| crystal | space group | theory | remark | average volume per atom [Å³/atom] | lab value |
|---|---|---|---|---|---|
| In₃Se₄ | R-3m | r2SCAN+rVV10 | - | 25.2 | - |
| KBaP | F-43m | AFQMC | - | 36.4 | - |
| AgPd₂Te₂ | C2/m | r²SCAN | - | 21.9 | - |
| AgGaO₈Se₂ | C2/m | r2SCAN+D4 | - | 13.0 | - |
| AgO₈PtS₂ | C2/m | r²SCAN | - | 13.1 | - |
| Ba₂O₈Pu₃ | C2/m | r²SCAN | - | 18.9 | - |
| CdGeO₅Zr | C2/c | r²SCAN | - | 14.2 | - |
| AgAuO2 | Pmna | r²SCAN | - | 14.7 | - |
| Fe₂GaIr | F-43m | r2SCAN+rVV10 | - | 12.8 | - |
| FH₂KMg | P4/mmm | r²SCAN | - | 12.7 | - |
| Al₂NiPt | Fm-3m | PBEsol | - | 13.1 | - |
| Ca₂InMoN | P4/mmm | mBEEF | doubtful: the cell isn't fully relaxed | 20.8 | - |
| AgMg₂Pd | Fm-3m | r²SCAN | - | 16.8 | - |
| gamma2-Al₈Cr₅ | - | r²SCAN | - | 14.9 | volume = 14.25 Å³/atom (diffraction) |
| Ba₃Sr₄ | C2/m | r²SCAN | - | 61.1 | - |
| MnGaSi | Pnma | r²SCAN | - | 12.1 | - |
| SrCaAuSb | I-4m2 | PBEsol | - | 27.4 | - |
| Nb8Sn3AuC4 | Imm2 | PBEsol | - | 15.3 | - |
| Cd3ZnO4 | P-43m | PET-MAD-S 1.6 (machine-learned potential) | - | 15.0 | - |
| BaO₈TeV₂ | C2/m | r²SCAN | - | 16.5 | BaO8TeV2 (P21/c): volume = 15.06 Å³/atom (293 K, diffraction) |
| Al₂GaN₂P | Cm | PBEsol | - | 13.4 | - |
| AsCd₂Sb | P2₁2₁2₁ | r2SCAN+rVV10 | - | 26.1 | - |
| Ga₃Hf₃NiRh₂ | P-62m | r²SCAN | - | 16.1 | - |
| Ce3Pr2TbN6 | C2/m | r²SCAN | - | 16.5 | - |